At the r2SCAN with HSE06 band edges level, interstitial V in beta-AgVO3 (space group Cm) shows a (5+/4+) CTL above the VBM of 0.73 eV, a (5+/4+) CTL below the CBM of 2.12 eV, a (4+/3+) CTL above the VBM of 0.81 eV, a (4+/3+) CTL below the CBM of 2.04 eV, a (3+/2+) CTL above the VBM of 1.11 eV and a (3+/2+) CTL below the CBM of 1.74 eV.
At the DFT (r2SCAN) level, KPuO2(CO3) (space group P6_3/mmc) (evaluated at temperature T = 300 K) shows a heat capacity at constant volume (Cv) of 2.09 MJ/(m³ K).
At the DFT (r2SCAN) level, Cs4PbU3O12 (space group Im-3m) shows a number of 5p electrons per cesium atom in filled states of 5.9, an occupied Cs 5p band centre relative to the VBM of -6.29 eV, a number of 6s electrons per lead atom in filled states of 1.8, an occupied Pb 6s band centre relative to the VBM of -5.65 eV, a number of 6p electrons per lead atom in filled states of 0.9 and an occupied Pb 6p band centre relative to the VBM of -3.31 eV.
At the DFT (r2SCAN) level, AgAsF4 (space group P4/mmm) shows an electron band mass of 0.50 m0.
According to DFT (r2SCAN), Y6GaS4 (space group Cmcm) has an unscreened free-carrier plasma energy ħω_p of 2.42 eV, a minimum unscreened plasma energy over polarizations of 1.88 eV, a lowest plasmon energy of 14.90 eV, a localized surface plasmon resonance quality factor −ε1/ε2 at 633 nm of 0.45, an αs (opaque sample) of 45 % and a VLT (10 nm film) of 44 %.
According to r2SCAN shifted to the HSE06 gap, TlAgHfS3 (space group P21/m) has a refractive index at 589 nm in a direction 6° from the a axis of 2.91, an index of refraction along b at a wavelength of 589 nm of 3.07 and a 589 nm index of refraction with vibration direction nearly normal to (001) of 3.10.
According to DFT (r2SCAN), TaNbV2Ni2 (space group Amm2) has a G-modulus of 88.8 GPa, an E of 234 GPa, a Poisson ratio (ν) of 0.32, a ρ of 9.90 g/cc, a bulk modulus (K) of 216 GPa and an AU of 0.06.
According to r2SCAN with HSE06 band edges, interstitial Ca in Ca11Al14O32 (space group C2) (in the growth that favours it most) (remark: further charges may be stable; Its formation energy is below zero at every Fermi level, so either the crystal takes up this defect in bulk, or a competing phase that would limit it isn't listed) has a defect formation energy E^f for a mid-gap Fermi level of -4.51 eV.
According to DFT-LDA, Ti3Rh4Ni (space group P4/mmm) (remark: doubtful: it includes the strain energy of another functional's geometry) has an E_f of -0.6 eV per atom.
At the r2SCAN+rVV10 level, BiAlS3 (space group P2_1/c) shows a Pugh's ductility index (B/G) of 1.46, a longitudinal wave velocity of 3.42 km s⁻¹, a transverse speed of sound of 2.04 km s⁻¹, a Debye-averaged speed of sound of 2.26 km s⁻¹, a Debye temperature of 235 K and an amorphous limit of the lattice thermal conductivity of 0.51 W/(m K).
At the r2SCAN+rVV10 level, C4HCl2NO2 (space group P21/c) shows an effective hole mass along the crystallographic c axis of 2.2 m0 and a hole mass along the b-axis of 5.5 m0.
According to HSE06 + SOC, electrons in BaCaGeO4 (space group P21/m) has a thermopower at 300 K for a doping level of 1e+18 cm⁻³ of -391 μV K⁻¹, a thermopower at 300 K for a doping level of 1e+19 cm⁻³ of -201 μV K⁻¹ and a thermopower at 300 K for a doping level of 1e+20 cm⁻³ of -63 μV K⁻¹.
At the G0W0@r2SCAN (with r2SCAN's spin-orbit coupling added) level, Cd2Ge3O8 (space group P4332) shows a computed lowest direct G₀W₀ quasiparticle gap including SOC of 4.19 eV and a computed minimum direct gap minus fundamental gap from G0W0 with spin-orbit coupling of 0.03 eV.
At the r2SCAN+rVV10 level, CsCl-type TbZn (110) deposited on tetragonal ZnSnAs2 (110) shows a shortest interatomic distance across the interface of 2.50 Å and an interface dipole barrier of -1.07 eV.
At the DFT (r2SCAN) level, Fe2CoP (space group I-4) shows a principal EFG component Vzz at the Co site of 3.33 ×10²¹ V/m², a η of the EFG at Co of 0.26, a size of the Co NMR quadrupolar coupling CQ of 33.8 MHz, a highest-frequency Co NQR line of 7.20 MHz, a principal EFG component Vzz at the P site of -1.40 ×10²¹ V/m² and a η of the EFG at P of 0.83.
According to DFT (PBEsol), VCo6Ge (space group P4/mmm) (-0.5% (001) biaxial strain) has a lattice constant a of 3.534 Å, a cell length c of 6.851 Å, a ρ of 9.258 g/cc, a mean nearest-neighbour distance of 2.454 Å, a shortest Co nearest-neighbour distance of 2.447 Å and a longest Co–neighbour distance in the first coordination sphere of 2.499 Å.
At the r2SCAN+SOC level, Si2CGe (space group P3m1) shows a density of electronic states g(E) within roughly 0.2 eV on either side of the Fermi level of 0.183 states/eV per atom and a Fermi-surface average of vF of 4.712 10⁵ m/s.
According to DFT (r2SCAN), Mg3NiRh2In3 (space group P-62m) has a ⟨V_Bader⟩(Mg) of 6.0 Å³, a ⟨V_Bader⟩(Ni) of 17.4 Å³, a ⟨V_Bader⟩(Rh) of 27.2 Å³ and a ⟨V_Bader⟩(In) of 22.2 Å³.
According to HISS, ZnMoO4 (space group P2_1/c) (-1% (001) biaxial strain) has a computed electronic band gap of 6.5 eV. In experiments on unstrained ZnMoO4 (P2/c), the band gap is 3.17 eV (powder, diffuse reflectance).
According to DFT-LDA, ScGaAl2O6 (space group P-3m1) has an E_f of -3.2 eV per atom.
At the DFT (r2SCAN) level, YZr2Ni (space group P4mm) shows a spectral reflectance R(λ) at 450 nm of 57 %, a spectral reflectance R(λ) at 550 nm of 56 %, a spectral reflectance R(λ) at 633 nm of 60 % and a spectral reflectance R(λ) at 650 nm of 59 %.
At the r2SCAN+U level, the (001) surface of NaFe4In2SbO12 (space group Pmna) shows a surface energy σ of 1.3 J m-2.
According to DD-RSH-CAM, a vanadium vacancy (Vac_{V}) in SrSnV2O8 (space group C2/c) has a (2+/+) CTL above the VBM of 2.37 eV, a (2+/+) CTL below the CBM of 4.52 eV, a (+/−) CTL above the VBM of 4.23 eV, a (+/−) CTL below the CBM of 2.66 eV, a (−/2−) CTL above the VBM of 4.72 eV and a (−/2−) CTL below the CBM of 2.17 eV.
At the DFT (r2SCAN) level, Li2Sn3SiTe6 (space group C2/m) shows a mean Si-site bond distance (CN = 6) of 2.909 Å.